Simulation summary

Crystal & Space group & Case & Functional & Remark & Result & expt. \\
\hline
Sr$_3$NF$_3$ & Pm-3m, No. 221 & - & r²SCAN & - & energy above the convex hull 86 meV per atom; E$_{coh}$ per atom 4.75 eV/atom; D$_{calc}$ 4.07 g/cm3 & - \\
CsAgI$_2$ & I4/mcm, No. 140 & - & r2SCAN + SOC & - & spin splitting ΔE$_{VB}$ 0.00 meV; k-linear spin-splitting coefficient of the valence band 0.00 eV Å; CB spin splitting 0.00 meV; spin-splitting coefficient α$_{CB}$ 0.00 eV Å & - \\
CaTiO3 & Imma & on the lattice of CaSnO3 & GW (G0W0 from r2SCAN) & - & calculated E$_g$ (direct) 3.473 eV & unstrained CaTiO3 (orthorhombic perovskite, Pnma): smallest direct gap 3.5 eV (Gamma-Gamma, approximate) \\
LuPtGe$_3$ & I4mm, No. 107 & - & GGA-PBEsol & - & lowest q = 0 optical phonon frequency ν$_{opt}$ (minus sign if imaginary) 22.65 cm^-1 & - \\
BaCu(SeO$_3$)$_2$ & C2/c, No. 15 & - & r²SCAN & - & maximum phonon frequency 842 cm^-1; arithmetic mean of the phonon frequencies 332 cm^-1; Θ$_D$ from the first moment of the phonon DOS 637 K; widest gap in the phonon density of states 87 cm^-1; ZPE 61.8 meV per atom; gravimetric heat capacity at constant volume (298 K) 0.427 kJ/(kg K) & - \\
Ba2Bi3 & P4/mbm & - & r2SCAN+rVV10 & - & hyperbolic bandwidth 0.00 eV; average interband contribution to Im(ε) in the 800–2500 nm range 21 & - \\
ScSn3 & Cmcm & - & r²SCAN & - & rigidity modulus 36.6 GPa; tensile modulus 92.4 GPa; Poisson's ratio ν 0.26; D$_{calc}$ 6.74 g/cm3; bulk modulus 64.9 GPa; universal anisotropy index A^U 0.30 & - \\
pseudowollastonite-type SrGeO3 & C2/c & - & HSE & - & calculated minimum direct band gap 5.34 eV; calculated band gap in the presence of spin-orbit coupling 5.28 eV & band gap 5.2 eV (optical transmission); SrGeO3 (cubic perovskite, Pm-3m): smallest direct gap 3.5 eV \\
Cs$_3$RbCu$_2$P$_2$ & Pm, No. 6 & - & r²SCAN & - & calculated E$_g$ 0.96 eV & - \\
NaBiO$_2$ & C2/c, No. 15 & - & r²SCAN & - & bulk modulus B 48 GPa & - \\
Ag$_2$Sc$_2$ZrS$_6$ & P-31m, No. 162 & mobile holes (h⁺) & r2SCAN + SOC & The undoped crystal's own electrons and holes change the coefficient by 10 μV/K or more up to 10¹⁸ per cm³ at 900 K, and the second set's often at heavier doping and lower temperature too. Those values hang on the gap, and on giving electrons and holes the same relaxation time. r2SCAN usually makes a gap too narrow. HSE06 gives these bands a gap of 1.69 eV & S (900 K, doping 1e+18 cm⁻³) 642 μV K⁻¹; S (900 K, doping 1e+19 cm⁻³) 534 μV K⁻¹; S (900 K, doping 1e+20 cm⁻³) 337 μV K⁻¹; S (900 K, doping 1e+21 cm⁻³) 146 μV K⁻¹ & - \\
monoclinic ZrO$_2$ & P2$_1$/c, No. 14 & defect pair of a substitutional N impurity at the O site and a substitutional Ta impurity at the Zr site & r²SCAN & N_O–Ta_Zr(+6) may not be converged & charge-state transition level (6+/5+) referenced to the VBM -0.23 eV & - \\
La$_2$Ir$_4$AlSn$_3$ & P-4m2, No. 115 & - & r²SCAN & - & EFG tensor eigenvalue V$_{zz}$ for La 4.46 ×10²¹ V/m²; asymmetry parameter η of the La EFG tensor 0.08; La quadrupolar coupling magnitude 22.2 MHz; La NQR frequency ν$_{NQR}$ (highest line) 4.75 MHz; EFG tensor eigenvalue V$_{zz}$ for Al -0.65 ×10²¹ V/m²; asymmetry parameter η of the Al EFG tensor 0.00 & - \\
Ga$_2$PAs & P3m1, No. 156 & -0.5% biaxial strain parallel to (0001) & HSE & - & calculated E$_g$ (direct) 1.776 eV & GaP0.5As0.5 (alloy, F-43m): smallest direct gap 2.04 eV (polycrystal, 1e+17 carriers per cm³, 300 K, electroreflectance) \\
MgBi2Te4 & R-3m & - & DFT-LDA & - & lowest q = 0 optical phonon frequency ν$_{opt}$ (minus sign if imaginary) 34.66 cm^-1 & - \\
Y2CuZn7 & P-4m2 & - & r²SCAN & - & ε$_2$ at 3 eV excluding the intraband (Drude) term 8.5; ε$_2$ at 5 eV excluding the intraband (Drude) term 7.8 & - \\
Mg$_3$Ni$_2$O$_4$(O$_2$) & C2/m, No. 12 & - & r²SCAN & - & D$_{calc}$ 4.61 g/cm3; formation energy with respect to competing phases 197 meV per atom; E$_{coh}$ per atom 4.80 eV/atom & - \\
Hf$_3$Ti & P6$_3$/mmc, No. 194 & - & r2SCAN, from the Fermi surface & - & directionally averaged Drude plasma energy 3.74 eV & - \\
Na$_8$SiSb$_4$ & Fd-3m, No. 227 & - & r2SCAN+rVV10 & - & closest Si–Sb contact distance 2.65 Å; closest Na–Si contact distance 3.13 Å; closest Na–Sb contact distance 3.19 Å & - \\
SnGeSe2 & Pmn21 & at 600 K & r2SCAN+rVV10 & - & frequency at which the normalised accumulated lattice thermal conductivity for 100 nm crystallites reaches 50% 47 cm^-1; frequency at which the normalised accumulated lattice thermal conductivity for 100 nm crystallites reaches 90% 106 cm^-1 & - \\
Te4O9 & R-3 & - & r2SCAN+rVV10 & - & average QTAIM atomic volume of Te 14.4 Å³; average QTAIM atomic volume of O 13.8 Å³ & - \\
CdSiAsP & Cc & - & r²SCAN & - & pressure derivative of the band gap -31.6 meV/GPa; calculated band gap volume deformation potential 2.38 eV; calculated logarithmic volume derivative of the minimum direct bandgap 2.38 eV; bulk modulus 75.3 GPa & - \\
ZnInON & Pca2$_1$, No. 29 & temperature: 600 K & r²SCAN & - & lattice thermal conductivity κ$_L$ in the a direction 11 W/m-K; LTC along the b-axis 9.8 W/m-K; κ$_L$ along c 12 W/m-K & - \\
NiRh$_2$Ir$_8$ & C2/m, No. 12 & - & r²SCAN & - & C$_{44}$ 237 GPa; C$_{55}$ 166 GPa; C$_{66}$ 232 GPa; C$_{15}$ -31.4 GPa; C$_{25}$ -3.8 GPa; C$_{35}$ 32.9 GPa & - \\
antiferroelectric PbZrO$_3$(001)/tetragonal AgLaOS(001) heterojunction & - & - & r2SCAN+rVV10 with HSE06 band edges & - & hole barrier from the film into the substrate -0.48 eV & - \\
cubic antiperovskite Ca$_3$SnO & - & substitutional N impurity at the Sn site, in the growth limit that most favours this defect & r2SCAN with HSE06 band edges & - & E$_f$(q = +1, E$_F$ = E$_{VBM}$) 2.99 eV; E$_f$(q = 0, E$_F$ = E$_{VBM}$) 3.26 eV; E$_f$(q = -1, E$_F$ = E$_{VBM}$) 4.24 eV & - \\
BaCdCl$_4$ & P4/nbm, No. 125 & - & an estimate of Ce³⁺'s light (r2SCAN+U ΔSCF and a learned potential's force constants, scaled to measurement) & - & estimated Ce³⁺ 5d→4f emission energy 3.64 eV & - \\
BaPdS2 & Cmcm & Ba on Pd's site, in the growth that favours it most & r2SCAN+rVV10 with HSE06 band edges & - & defect formation energy with E$_F$ halfway between the VBM and CBM 2.10 eV & - \\
CuPtO$_2$ & Pmmm, No. 47 & - & r2SCAN+U & - & magnitude of the spin contribution to the copper magnetic moment in the presence of SOC 0.44 μB & - \\
Sc$_2$Zr & C2/m, No. 12 & - & r²SCAN & - & net spin moment 0.25 μB/atom & - \\
Ni$_3$CoTe$_8$ & C2/m, No. 12 & - & r2SCAN+rVV10 & - & Ni 3d contribution to N(E$_F$) in states per eV per Ni atom 0.44; Co 3d contribution to N(E$_F$) in states per eV per Co atom 0.42; Te 5s contribution to N(E$_F$) in states per eV per Te atom 0.022; Te 5p contribution to N(E$_F$) in states per eV per Te atom 0.38 & - \\
Fe3Ni5 & Cmmm & - & r2SCAN + SOC & - & magnetic polarization J (spin only) 1.65 T & - \\